DFT-r2SCAN predicts that Ba4Pt2Ag5 (No. 10) has a volume per atom of 29 Å3/atom.

DFT-r2SCAN predicts that hexagonal LuMnO3 (No. 185) has a volume per atom of 12 Å3/atom. As measured, it has a volume of 11.96 Å³/atom (293 K, diffraction).

r²SCAN+rVV10 gives C14H13NO3S (No. 2) a volume per atom of 9 Å3/atom.

DFT-HSE06 gives CsRb2AuC4N4 (No. 9) a volume per atom of 24 Å3/atom.

DFT-HSE06 predicts that MnAlTaO6 (No. 102) has a volume per atom of 10 Å3/atom.

r²SCAN+rVV10 predicts that Ti3TeS5 (No. 156) has a volume per atom of 21 Å3/atom.

r²SCAN+rVV10 gives NbSbSe4 (P4122) a volume per atom of 26 Å3/atom.

DFT-PBEsol predicts that Ca2MgPt4Al3 (P-4m2) has a volume per atom of 19 Å3/atom.

AM05+SOC gives ZrCdCu (No. 187) a volume per atom of 17 Å3/atom.

DFT-PBEsol gives Mg5ZnO6 (No. 123) (P = 1.5 GPa) a volume per atom of 9 Å3/atom.

PET-OMAD-S (machine-learned potential) predicts that Sr2Ir2GaSi (No. 99) has a volume per atom of 23 Å3/atom.

DFT-r2SCAN gives orthorhombic ZnGeN2 (Pna21) a volume per atom of 11 Å3/atom. In the lab, it shows a volume of 11.40 Å³/atom (diffraction).

DFT-r2SCAN predicts that Ca2CuAuZn4Sn2 (No. 38) has a volume per atom of 21 Å3/atom.

DFT-r2SCAN predicts that CsCl-type CdLa (No. 221) has a volume per atom of 30 Å3/atom. Experiment gives it a volume of 29.89 Å³/atom (diffraction).

PET-OMat-S (machine-learned potential) predicts that Ge3SnSe2Te2 (P4mm) (+0.8% uniaxial strain along [110]) has a volume per atom of 27 Å3/atom.

DFT-r2SCAN predicts that η2-CuAl (No. 12) has a volume per atom of 14 Å3/atom. Experiment gives it a volume of 14.03 Å³/atom (diffraction).

rVV10 predicts that RbTaCl6 (No. 67) (P = 2.5 GPa) has a volume per atom of 25 Å3/atom.

PET-MAD-S 1.6 (machine-learned potential) predicts that K2Li4BiSb (No. 25) has a volume per atom of 28 Å3/atom.

DFT-PBEsol gives Fe6SiGe (Pm-3) (1 + 1 superlattice) a volume per atom of 11 Å3/atom.

SOGGA gives Ga4C3 (No. 166) a volume per atom of 12 Å3/atom.

DFT-r2SCAN predicts that Zr6Pd5Zn (P-1) has a volume per atom of 19 Å3/atom.

DFT-r2SCAN predicts that CaYGaGe (No. 38) has a volume per atom of 24 Å3/atom.

r²SCAN+rVV10 gives CdHCl3 (No. 11) a volume per atom of 22 Å3/atom.

DFT-PBEsol predicts that K2PtS2 (Cmc21) (at 3 GPa) has a volume per atom of 23 Å3/atom. As measured, K2PtS2 (Immm) at ambient pressure has a volume of 23.82 Å³/atom (diffraction).